DFT results

NbPt2 (space group I4/mmm) by PBEsol+DMFT → maximum PM-phase persistent d-shell moment 0.115 Bohr magnetons, maximum instantaneous local moment of a d shell 1.684 Bohr magnetons, mass enhancement m*/m 1.074
SrCoNiGe2 (space group I-4m2, no. 119) by r²SCAN → magnetic moment per atom 0.00 μ_B/atom
ZrIBr2 (space group Ama2, no. 40) by r²SCAN+rVV10 → magnetic moment per atom 0.00 μ_B/atom
FeRhPdPt (space group I-4m2) by r²SCAN → unscreened Drude plasma energy 4.82 eV, minimum principal-axis bare plasma energy ħω_p,min 4.75 eV, −ε′/ε″ (633 nm) 0.30, opaque-surface solar absorptance α_sol 33 %, luminous transmittance T_lum for a 10 nm thin film 13 %, spectral width of the hyperbolic regime 0.00 eV
(001)-oriented SrMg2Ir surface (space group Cmcm, no. 63), Mg-terminated, with SrIr beneath by r²SCAN → specific surface energy 0.80 J m⁻²
Ta0.59Ti0.23Te0.18O2.295 glass by r²SCAN with HSE06's shift (remark: a learned potential made the glass) → theoretical Tauc band gap 4.230 eV, n(633 nm) 2.143
V6MnRu (space group Amm2, no. 38) by r²SCAN → Curie–Weiss temperature -881 K
ScTi5 (space group P-62m) by r²SCAN → hydrostatic bulk modulus 89.3 GPa
ThOs4As12 (space group Im-3, no. 204), temperature: 300 K by r²SCAN → kL (no isotope scattering) 5.3 W m⁻¹ K⁻¹, heat capacity at constant volume (Cv) 2.09 MJ/(m³ K), Cv-weighted anharmonic phonon linewidth as % of frequency 0.70, third-order anharmonic force in classically sampled thermal configurations as a percent of the harmonic force 13
NdPtSn (space group Pnma) by r²SCAN → position of the reflectivity dip 400 nm, reflectance at the dip minimum 39 %
ScTiRhPt (space group F-43m, no. 216) by r²SCAN → reflectance (λ = 450 nm) 33 %, reflectance (λ = 550 nm) 31 %, reflectance (λ = 633 nm) 49 %, reflectance (λ = 650 nm) 53 %
Co2AlGe2 (space group P-3m1) by r²SCAN → EFG tensor eigenvalue Vzz for Co 1.26 ×10²¹ V/m², quadrupole asymmetry parameter for cobalt 0.00, magnitude of the Co quadrupole coupling constant 12.8 MHz, maximum cobalt nuclear quadrupole resonance (NQR) frequency 2.74 MHz, EFG tensor eigenvalue Vzz for Al 4.09 ×10²¹ V/m², quadrupole asymmetry parameter for aluminum 0.00
Ba3La2Cr2Ti3O15 (space group Cmmm, no. 65) by r²SCAN+U (remark: has imaginary modes; without LO-TO splitting) → highest optical phonon frequency at Γ 756 cm-1
vacancy-ordered double perovskite Cs2SnCl6 (space group Fm-3m) by PBEsol → νH 0.268, polycrystalline P-wave velocity 2.360 km/s, vt (polycrystal) 1.330 km/s, θD^el 140.8 K
SbGaSe2Te, As substituting for Se (2-fold site) in a sheet, 1 in 8 by TASK (remark: doubtful: the cells may differ in a second way, such as a distortion that only some of them made, so their differences needn't come from the stated change) → work function φ 5.53 eV
alpha-Zn2V2O7 (space group C2/c, no. 15), N_O, on the 8f position with (x, y, z) = (0.22, 0.27, 0.36) by r²SCAN with HSE06 band edges → zero-phonon transition energy for electron capture by the q = 0 defect 2.11 eV, lattice relaxation energy for electron capture by the 0 charge state 0.79 eV, mean phonon energy of the q → q − 1 electron-capture transition with q = 0 82 meV, lower-bound Huang-Rhys factor for capture of an electron by the defect with charge 0 9.7, classical electron capture barrier for charge state 0 0.54 eV, PL peak position for radiative electron capture by the 0 charge state 1.32 eV
Ti6MnGa2 (space group P-62m, no. 189) by r²SCAN → ρλ figure of merit along the worst transport axis 35.6 ×10⁻¹⁶ Ω m²
Ga3HfCl7 (space group Cm, no. 8) by r²SCAN+rVV10 → hole effective mass along [001] 0.57 mₑ, hole eff. mass (b direction) 1.4 mₑ, effective mass of holes normal to the (100) plane 9.7 mₑ
Ruddlesden-Popper Ba2ZrO4, +1% [001] uniaxial strain by PET-MAD-S 1.6 (machine-learned potential) → mean atomic volume 17.0 Å3/atom [experiment: unstrained Ba2ZrO4 (I4/mmm): volume 17.16 Å³/atom (diffraction)]
Pm-3m BaSnO3(100) on P-3m1 BaMg2Sb2(0001) by r²SCAN+rVV10 → ideal work of separation (W_sep) 1.91 J m⁻², shortest interfacial contact distance 2.00 Å, interface dipole barrier -0.16 eV
SnPtS2Se2 (space group Imm2, no. 44) by r²SCAN (remark: without LO-TO splitting) → highest optical phonon frequency at Γ 320 cm-1
Ge3TeSe2 (space group P3m1, no. 156) by r²SCAN+rVV10 shifted to the HSE06 gap → refractive index n (λ → ∞) 5.23, electronic dielectric constant 27.4, refractive index n (λ = 589 nm) 5.93, birefringence in the long-wavelength limit 0.335, Δn(589 nm) 0.251, direct absorption edge (α = 1 μm⁻¹) 0.85 eV
Hf0.63Si0.31Sr0.06OxNy glass (N/(N+O) = 0.33) by r²SCAN with HSE06's shift (remark: a learned potential made the glass) → theoretical Tauc band gap 4.134 eV, n(633 nm) 2.106
Cs2KMoBrF5 (space group I4mm, no. 107) by HSE06 → theoretical bandgap 3.77 eV
Sr7Zr(BO3)6 (space group R-3, no. 148), Cr_Zr by r²SCAN with HSE06 band edges → zero-phonon transition energy for electron capture by the q = 0 defect 4.00 eV, lattice relaxation energy for electron capture by the 0 charge state 0.99 eV, mean phonon energy of the q → q − 1 electron-capture transition with q = 0 98 meV, lower-bound Huang-Rhys factor for capture of an electron by the defect with charge 0 10.2, classical electron capture barrier for charge state 0 2.28 eV, PL peak position for radiative electron capture by the 0 charge state 3.01 eV
Pm-3m CuAu3(110) on R3m BaTiO3(11-20) by r²SCAN+rVV10 → shortest interfacial contact distance 1.87 Å, interface dipole barrier 0.75 eV
hexagonal GaS by HSE06, with r²SCAN's spin-orbit correction → theoretical energy gap of the photodiode's absorbing layer 2.40 eV
scheelite ZrGeO4 by r²SCAN0 → theoretical minimum vertical gap between the valence and conduction bands 7.27 eV
α-BaZn2As2 (space group Pnma), Ba on Zn's site, site 4c at 0.05 0.25 0.62, in the growth that favours it most by r²SCAN with HSE06 band edges → formation energy with the Fermi level at midgap 2.73 eV
DyRu2Si2 (space group I4/mmm, no. 139) by r²SCAN → number of electrons in occupied 5d states per Dy atom 2.0, occupied Dy 5d band centre relative to EF -2.81 eV, number of electrons in occupied 4d states per Ru atom 7.5, occupied Ru 4d band centre relative to EF -2.49 eV, number of electrons in occupied 3p states per Si atom 2.7, occupied Si 3p band centre relative to EF -3.57 eV
KBa2USe5 (space group Immm, no. 71) by r²SCAN+rVV10 shifted to the HSE06 gap → theoretical offset of the absorption onset above the band gap 0.13 eV, direct absorption edge (α = 10 μm⁻¹) 2.25 eV, α_dir(589 nm) 2.5 per μm, ideal solar conversion efficiency of a 0.5 micron thick PV cell without phonon-assisted absorption 24.7 %
SrLaIn (space group P3m1, no. 156) by r²SCAN → number of electrons in occupied 5p states per In atom 2.8, occupied In 5p band centre relative to EF -0.95 eV